Simulation summary

* Rh2Si–ZnSe (110) interface: DFT-r2SCAN interface energy 1.33 J/m²
* BeO (11-20)/WN (10-10) interface: r2SCAN+rVV10 (remark: an idealized interface; this method failed its lab check) inverse interface capacitance with relaxed ions 7.4 m²/F, added equivalent oxide thickness with relaxed ions 2.6 Å
* K2Zn3SnP4 in Cm: DFT-r2SCAN electron density of states mass 0.27 m_e, effective density of conduction states at 300 K 3.6e+18 per cm³, distance to the next conduction band 1.27 eV, hole mass 0.44 m_e, hole density of states mass 0.77 m_e, effective density of valence states at 300 K 1.7e+19 per cm³
* Tl2CeNp2S6 in C2/m: r2SCAN+rVV10 site moments (Ce) 0.62 μB, site moments (Np) 3.44 μB
* Ca2Ni4SnSi in P-3m1: DFT-r2SCAN resistivity times mean free path along worst axis 36.8 ×10⁻¹⁶ Ω m²
* monoclinic BiVO4 (11-1) grown on ZnO (10-10): r2SCAN+rVV10 with HSE06 band edges valence offset (film less substrate) 0.0130 eV, conduction offset (film less substrate) 0.630 eV
* CoAlCl6 in C2, nanosheet, 1-layer slab: HISS surface electron affinity 4.85 eV
* Zr6ScGa2P3 in C2/m: DFT-r2SCAN density of states within about 0.4 eV of the Fermi level 0.753 states/eV per atom
* Co5PtAl6 in Cmmm: DFT-r2SCAN nearest neighbours (Co–Al) 2.43 Å, nearest neighbours (Pt–Al) 2.54 Å
* chalcopyrite CuInSe2, neutral missing Se atom, at the Se-rich extreme: DFT-r2SCAN unrelaxed formation energy 3.48 eV, change of net moment 0.0 μB
* Ta3AlC2 in P63/mmc, at 4 GPa: DFT-r2SCAN theoretical band gap 0.00 eV
* Nb4AlC2P(11-20) surface in P-6m2, 4.8 Å thick film: BEEF-vdW (remark: doubtful: it includes the strain energy of another functional's geometry) surface energy 2.49 J/m²
* La2Ir4AlSi3 in P-4m2: DFT-r2SCAN formation energy -1.09 eV per atom
* NaMn5Cl12 in C2/m: r2SCAN+U+rVV10 largest atomic moment 4.50 μB, magnetisation 0.68 T, lead of parallel spins over the best other order 1 meV per magnetic atom
* Sr4Nb2O9 in C2/c: DFT-r2SCAN hole mass (along [10−1]) 8.7 m_e, hole mass (along b) 23 m_e
* YInO3 in Ia-3, randomly mixed alloy: DFT-r2SCAN mean nearest neighbour distances (Y–O) 2.27 Å, mean nearest neighbour distances (In–O) 2.21 Å
* ScHfZn in I4mm: DFT-r2SCAN electrons per atom (filled shells, Sc 3d) 2.0, band centre from the Fermi level (filled shells, Sc 3d) -1.07 eV, electrons per atom (filled shells, Hf 5d) 3.4, band centre from the Fermi level (filled shells, Hf 5d) -1.28 eV, electrons per atom (filled shells, Zn 3d) 9.9, band centre from the Fermi level (filled shells, Zn 3d) -7.18 eV
* C10H9CdNO8 in P-1: r2SCAN+rVV10 effective density of valence states at 300 K 2.1e+21 per cm³, distance to the next valence band 0.00 eV
* glassy Si33.33O66.67, Ge substituting for Si: DFT-HSE06 (remark: this method missed its lab check; a learned potential made the glass; HSE06 spreads holes too much in silica; often inside a band) standard deviation over sites of the vertical level above valence band (charge -1 to -2) 0.11 eV
* Ba2RuFeO6 in P4/mmm, 67% unlike-species pairs, P4/mmm ordering: SOGGA density of states within about 0.4 eV of the Fermi level 0.586 states/eV per atom, spin polarisation near the Fermi level 15.56 %, largest spin moment on one atom 3.494 μB
* Ru3PdGa4 in Pmmm: DFT-r2SCAN volume 13.7 Å³ per atom
* K2RaSnTe4 in I-42m: r2SCAN+rVV10 (remark: has imaginary modes; without LO-TO splitting) highest zone-center phonon 174 cm⁻¹
* In3Al3S2Te4 in Cm: rev-vdW-DF2 electron effective mass 0.24 electron masses
* GdBi3Cr4O12 in Pm: r2SCAN+U mean Bader basin volume (Gd) 13.9 Å³, mean Bader basin volume (Bi) 16.1 Å³, mean Bader basin volume (Cr) 7.5 Å³, mean Bader basin volume (O) 11.5 Å³
* Zr6RuGe2 in P-62m: DFT-r2SCAN mean Bader basin volume (Zr) 17.2 Å³, mean Bader basin volume (Ru) 25.9 Å³, mean Bader basin volume (Ge) 25.7 Å³
* SrRhCuGe2 in I-4m2: DFT-r2SCAN bulk modulus 80 GPa
* KRbAg2O4 in Amm2: DFT-r2SCAN mean electronic relative permittivity 3.860, long-wavelength refractive index (mean over directions) 1.965
* HfGeO4 in I41/a: DFT-r2SCAN bulk modulus 238 GPa; vs experiment: bulk modulus 242 GPa (high-pressure angle-dispersive powder X-ray diffraction)
* rocksalt YAs in Fm-3m, conduction electrons: r2SCAN + SOC (remark: The undoped crystal's own electrons and holes change the coefficient by 10 μV/K or more up to 10²⁰ per cm³ at 300 K, up to 10²⁰ at 600 K and up to 10²¹ at 900 K, and the second set's often at heavier doping and lower temperature too. Those values hang on the overlap, and on giving electrons and holes the same relaxation time. r2SCAN can close a real gap. HSE06 gives these bands no gap) highest power factor over relaxation time (300 K) 2.4 ×10¹⁰ W/(m K² s), highest power factor over relaxation time (600 K) 9.5 ×10¹⁰ W/(m K² s), highest power factor over relaxation time (900 K) 20 ×10¹⁰ W/(m K² s)
* ScZr12Zn3 in P4/mmm: DFT-r2SCAN shear modulus 44.3 GPa, Young's modulus 115 GPa, Poisson ratio 0.29, density 6.53 g/cm³, hydrostatic bulk modulus 92.2 GPa, universal anisotropy index 0.40
* Zn2SnGeP4(110) surface in I-4, ZnSnP2-terminated, with P beneath, from the bulk band edges: DFT-HSE06 surface electron affinity 3.67 eV
* Hf2Ni2Rh4B in I4/mmm: DFT-r2SCAN share of the positive part of the expansion at 300 K that modes with a negative Grüneisen parameter cancel, by r2SCAN 0.00 %, mean linear thermal expansion at 300 K in the full quasi-harmonic approximation by r2SCAN 8.2 10⁻⁶/K, mismatch between 21 × 10⁻⁶/K and the mean linear thermal expansion at 300 K by r2SCAN 13.1 10⁻⁶/K